DFT results

[DFT (r2SCAN)] ZnCuPt₂La in I-4m2: volume = 18.9 Å³/atom
[DFT (r2SCAN)] Mg₁₀SrBa in Pmmm: volume = 28.6 Å³/atom
[DFT (r2SCAN)] K2CrO4 in Pnma: energy above hull = 0.0 meV/atom, cohesive energy = 4.51 eV/atom, density = 2.79 g/cm³; vs observed: density = 2.72 g/cm³ (293 K)
[DFT (PBEsol)] PbIn₆Sr₂ in P-3m1: lowest optical phonon at the zone centre (negative if imaginary) = 31.49 cm⁻¹
[DFT (r2SCAN)] GaIn₄Ba in Cmcm: width of hyperbolic range = 0.00 eV, mean interband ε2 from 800 to 2500 nm = 58
[r2SCAN+rVV10 with HSE06 band edges] tetragonal Ag₂BaGeS₄ (100) grown on rhombohedral NaTmS₂ (0001) (remark: 4f levels left out): valence offset (film less substrate) = -0.763 eV, conduction offset (film less substrate) = -2.30 eV
[DFT (r2SCAN)] Sn₆Ir₇Sc₄ in Im-3m: nearest neighbours (Ir–Sn) = 2.65 Å, nearest neighbours (Sc–Ir) = 3.02 Å
[r2SCAN+U] CuLaO₃ in Fd-3m: largest atomic moment = 0.81 μB, magnetisation = 0.00 T, size of the spin polarisation at Fermi level = 0.00 %, lead of parallel spins over the best other order = -73 meV per magnetic atom
[r2SCAN+rVV10] ScY₄Te₅ in I4/m: band centre from the Fermi level (filled shells, Te 5p) = -4.65 eV
[DFT (r2SCAN)] Y₄CS₃ in Cmmm: interband ε2 (3 eV) = 3.5, interband ε2 (5 eV) = 4.8
[r2SCAN+rVV10] C₂₁H₁₄NOP in P2₁: hole mass (along b) = 5.9 m_e, hole mass (normal to the bc plane) = 9.5 m_e, hole mass (along c) = 13 m_e
[r2SCAN with HSE06 band edges] HgMg₂S₃ in Fdd2, F_S defect, Wyckoff site 16b, x = 0.01, y = 0.08, z = 0.88, growth conditions minimizing the defect formation energy: formation energy with Fermi level in mid gap = 0.76 eV
[DFT (r2SCAN)] Y₄C₃ in I-43d: powder d = 82.2 pm/V, largest d with pump and harmonic polarised alike = 112 pm/V, refractive index = 3.706, Miller ratio = 0.040 pm/V
[DFT (r2SCAN)] IrIn₆O₁₂ in R-3, temperature: 600 K: lattice thermal conductivity (a) = 1.9 W/(m K), lattice thermal conductivity (b) = 1.9 W/(m K), lattice thermal conductivity (c) = 2.5 W/(m K)
[r2SCAN+rVV10] SnGe2As3 in C2/m: field gradient Vzz (Sn) = -5.31 ×10²¹ V/m², field gradient's asymmetry (Sn) = 0.82
[PET-OMat-S (machine-learned potential)] Co₆NbTa in Fm-3m, +3% equibiaxial strain in (110): volume = 12.6 Å³/atom
[DFT (r2SCAN)] ZrNiGe in Pnma: rms displacement at 298 K (Ge, a) = 0.066 Å, rms displacement at 298 K (Ge, b) = 0.062 Å, rms displacement at 298 K (Ge, c) = 0.072 Å
[DFT (r2SCAN)] UPb₂TeO₈ in P2₁/c, temperature: 600 K: median free path (heat carriers) = 6.4 nm, median speed (heat carriers) = 1.8 km/s, median lifetime (heat carriers) = 4.3 ps
[DFT (r2SCAN)] SnNi₃Mg₂ in R-3m: elastic constant (C11) = 190 GPa, elastic constant (C12) = 63.4 GPa, elastic constant (C13) = 79.9 GPa, elastic constant (C33) = 231 GPa, elastic constant (C44) = 57.1 GPa, elastic constant (C14) = 16.5 GPa
[MACE-MPA-0 (machine-learned potential)] MgP₄O₈ in P-1: formation energy = -1.62 eV/atom
[PET-OMat-S (machine-learned potential)] GeSi₅ in I-4m2, under 3 GPa: mean lattice thermal conductivity at 300 K = 62.20 W/(m K), lattice thermal conductivity across the c axis at 300 K = 69.44 W/(m K), lattice thermal conductivity along the c axis at 300 K = 47.71 W/(m K), mean lattice thermal conductivity at 300 K with a single isotope of each element = 68.62 W/(m K)
[DFT (r2SCAN)] SnInY₄C₂ in P-6m2: reflectance (450 nm) = 39 %, reflectance (550 nm) = 46 %, reflectance (633 nm) = 52 %, reflectance (650 nm) = 53 %
[DFT (r2SCAN)] Al₉Pd₂Sc₃ in Immm: mean Bader charge (Sc) = 1.46 e, mean Bader charge (Pd) = -2.57 e, mean Bader charge (Al) = 0.08 e
[r2SCAN+rVV10] InSmSrBr₆ in P-31c: hole mass (in the ab plane) = 0.78 m_e, hole mass (along c) = 0.80 m_e
[DFT (r2SCAN)] NbGe in P2₁2₁2₁: permittivity at 633 nm (ε1) = 3.5, permittivity at 633 nm (ε2) = 23
[r2SCAN+SOC] V4MoSe10 in R3m: magnetic anisotropy constant = -0.78 MJ/m³, magnetic anisotropy energy = -0.37 meV per magnetic atom
[RPBE] TbB4 in P4/mbm: lattice constant a = 7.163 Å, lattice constant c = 4.061 Å; vs observed: a = 7.12, c = 4.042 Å
[r2SCAN+SOC] In₅Bi₃S₁₂ in C2/m: undoped conductivity over relaxation time (best conducting, 900 K) = 0.0014 ×10¹⁸ per Ω m s, undoped conductivity over relaxation time (second, 900 K) = 0.00025 ×10¹⁸ per Ω m s, undoped conductivity over relaxation time (third, 900 K) = 9.6e-05 ×10¹⁸ per Ω m s
[r2SCAN+U] PdCoTeO₆ in P-31c, temperature: 300 K: median speed (heat carriers along the worst direction) = 2.2 km/s, median lifetime (heat carriers along the worst direction) = 16 ps
[r2SCAN+rVV10 with HSE06 band edges] SnAg₂BaSeS₃ in P1, Al_Sn defect, optimal growth conditions for forming the defect: formation energy with Fermi level at valence band top (charge 0) = 0.26 eV, formation energy with Fermi level at valence band top (charge -1) = 0.30 eV
[DFT (r2SCAN)] Y6GaS5 in C2/m: colour CIELAB (L*) = 66, colour CIELAB (a*) = 3, colour CIELAB (b*) = 6, colour CIELAB (C*) = 6
[r2SCAN+rVV10] C₉H₁₀O₄ in P-1: formation energy = -0.37 eV/atom